First-principles data

* CaLaPtAu (Amm2): DFT-r2SCAN energy above the convex hull 28 meV per atom, cohesive energy per atom 4.81 eV atom⁻¹, DOS at the Fermi level 0.63 per eV per atom, γ_band 5.96 mJ/(mol K²), theoretical density 9.39 g/cc, formation energy per atom including spin-orbit coupling -1.019 eV atom⁻¹
* GaIn₂Pt₂PdZr₃ (#38): DFT-r2SCAN energy above the convex hull 1 meV per atom, cohesive energy per atom 5.37 eV atom⁻¹, DOS at the Fermi level 0.26 per eV per atom, γ_band 5.49 mJ/(mol K²), theoretical density 10.47 g/cc, formation energy per atom including spin-orbit coupling -0.903 eV atom⁻¹
* Co₆Ti₄ScLu (#139), at 7.5 GPa: PBEsol+DMFT electronic specific-heat coefficient γ 47.09 mJ/(mol K²)
* Zn₅Pt₂Y (#71): DFT-r2SCAN energy above the convex hull 62 meV per atom, cohesive energy per atom 3.44 eV atom⁻¹, DOS at the Fermi level 0.35 per eV per atom, γ_band 6.56 mJ/(mol K²), theoretical density 9.76 g/cc, formation energy per atom including spin-orbit coupling -0.568 eV atom⁻¹
* Th3P4-type La₃Se₄: first-order quasi-harmonic phonons in HSE06 (with r2SCAN's k-mesh correction) average linear thermal expansion coefficient at 300 K (HSE06) 20.4 ppm/°C, HSE06-calculated mean Grüneisen constant at 300 K 2.69, HSE06 thermal pressure coefficient at 300 K 4.14 MPa/K, HSE06-calculated bulk modulus in the Reuss approximation at T = 300 K 63.5 GPa, HSE06 isobaric heat capacity at 300 K 182.0 J/(mol K), quasi-harmonic atomic volume at 300 K (HSE06) 27.02 A^3/atom [experiment: volume = 26.45 Å³/atom (diffraction)]
* MnNaKO₂ (#66): r2SCAN+U C_v(50 K) 24.5 J/(mol K), C_v(100 K) 59.0 J/(mol K), C_v(200 K) 95.0 J/(mol K), C_v(298 K) 109.0 J/(mol K), C_v(600 K) 120.5 J/(mol K), C_v(1000 K) 123.0 J/(mol K)
* TaWNi6 (Pmm2): DFT-r2SCAN energy above the convex hull 0.0 meV per atom, cohesive energy per atom 5.69 eV atom⁻¹, DOS at the Fermi level 0.56 per eV per atom, γ_band 10.56 mJ/(mol K²), theoretical density 12.64 g/cc, formation energy per atom including spin-orbit coupling -0.206 eV atom⁻¹
* GaZr₁₀Sb₆ (#162): DFT-r2SCAN energy above the convex hull 1 meV per atom, cohesive energy per atom 5.25 eV atom⁻¹, DOS at the Fermi level 0.49 per eV per atom, γ_band 19.7 mJ/(mol K²), theoretical density 7.67 g/cc, formation energy per atom including spin-orbit coupling -0.834 eV atom⁻¹
* Sn₆Ru₅Co (#12), -1.2% biaxial strain in the (001) plane: PBEsol+DMFT electronic specific-heat coefficient γ 68.02 mJ/(mol K²)
* Al₂GaAs₃ (#21): PET-OMAD-S (machine-learned potential) lowest optical-branch frequency at the BZ center (negative for an imaginary mode) 73.61 cm⁻¹, average linear thermal expansion coefficient at 300 K 4.501 ppm/°C, Gruneisen gamma at 300 K 0.543, heat capacity at constant pressure (300 K) 135.60 J/(mol K), entropy (298.15 K) 179.94 J/(mol K)
* SnNi₃Ca₂Ge (#51): DFT-r2SCAN energy above the convex hull 26 meV per atom, cohesive energy per atom 4.07 eV atom⁻¹, DOS at the Fermi level 0.53 per eV per atom, γ_band 8.75 mJ/(mol K²), theoretical density 5.55 g/cc, formation energy per atom including spin-orbit coupling -0.457 eV atom⁻¹
* Al₇Co₂Ru₂ (#12): PBEsol+DMFT electronic specific-heat coefficient γ 19.45 mJ/(mol K²)
* 1T-PdSe2 (P-3m1), -1% uniaxial strain along [1-100]: PBEsol+DMFT electronic specific-heat coefficient γ 3.105 mJ/(mol K²)
* HfSrOx glass (Hf:Sr = 54:46): r2SCAN+rVV10 (remark: a learned potential made the glass) vibrational entropy S_vib at 300 K 2.86 k_B per atom, zero point energy E_ZP 58.5 meV per atom
* ZnO (#216): first-order quasi-harmonic phonons in HSE06 (with r2SCAN's k-mesh correction) average linear thermal expansion coefficient at 300 K (HSE06) 4.5 ppm/°C, HSE06 mean CLTE, 300 K to 1000 K 6.0 ppm/°C, HSE06-calculated mean Grüneisen constant at 300 K 0.69, HSE06 thermal pressure coefficient at 300 K 1.90 MPa/K, HSE06-calculated bulk modulus in the Reuss approximation at T = 300 K 140.6 GPa, HSE06 isobaric heat capacity at 300 K 40.2 J/(mol K) [experiment: ZnO (P63mc): linear thermal expansion coefficient = 3 10⁻⁶/K (ceramic, 298 K, 0.5% porosity), heat capacity = 40.62 J/(mol K) (300 K); ZnO (wurtzite, P63mc): Grüneisen parameter = 0.806 (single crystal, 293 K, ultrasonic pulse), bulk modulus = 144 GPa (single crystal, average computed from measured stiffnesses)]
* Ni₂KSe₂ (#139), at 8 GPa: PBEsol+DMFT electronic specific-heat coefficient γ 15.010 mJ/(mol K²) [experiment: Ni2KSe2 (I4/mmm): Sommerfeld coefficient = 44 mJ/(mol K²) (with a mass enhanced only at low temperatures, from 2 to 10 K, by heat capacity, on a powder)]
* Cu₂TiMg (#225): PET-OMAD-S (machine-learned potential) lowest optical-branch frequency at the BZ center (negative for an imaginary mode) 116.2 cm⁻¹, average linear thermal expansion coefficient at 300 K 14.57 ppm/°C, Gruneisen gamma at 300 K 1.732, heat capacity at constant pressure (300 K) 94.64 J/(mol K), entropy (298.15 K) 126.84 J/(mol K)
* V6Cr5Ge (Immm): DFT-r2SCAN energy above the convex hull 71 meV per atom, cohesive energy per atom 4.18 eV atom⁻¹, DOS at the Fermi level 0.75 per eV per atom, γ_band 21.1 mJ/(mol K²), theoretical density 6.87 g/cc
* amorphous Hf59Ge22Ta19 oxide: r2SCAN+rVV10 (remark: a learned potential made the glass) vibrational entropy S_vib at 300 K 2.41 k_B per atom, zero point energy E_ZP 71.0 meV per atom
* NiPd₄Ru₄ (#139): PBEsol+DMFT electronic specific-heat coefficient γ 39.105 mJ/(mol K²)
* NbHf₂Sc₃N₆ (#12): DFT-r2SCAN energy above the convex hull 48 meV per atom, cohesive energy per atom 6.98 eV atom⁻¹, DOS at the Fermi level 0.32 per eV per atom, γ_band 9.0 mJ/(mol K²), theoretical density 8.20 g/cc, formation energy per atom including spin-orbit coupling -1.983 eV atom⁻¹
* In2SiS3 (P-1): r2SCAN+rVV10 C_v(50 K) 59.4 J/(mol K), C_v(100 K) 92.4 J/(mol K), C_v(200 K) 121.2 J/(mol K), C_v(298 K) 133.8 J/(mol K), C_v(600 K) 145.2 J/(mol K), C_v(1000 K) 148.2 J/(mol K)
* Ti3VN4 (Pm-3m): DFT-r2SCAN C_v(50 K) 8.0 J/(mol K), C_v(100 K) 45.6 J/(mol K), C_v(200 K) 109.6 J/(mol K), C_v(298 K) 146.4 J/(mol K), C_v(600 K) 183.2 J/(mol K), C_v(1000 K) 193.6 J/(mol K)
* Co₄Nb₂VHf₅ (#139): PBEsol+DMFT electronic specific-heat coefficient γ 52.25 mJ/(mol K²)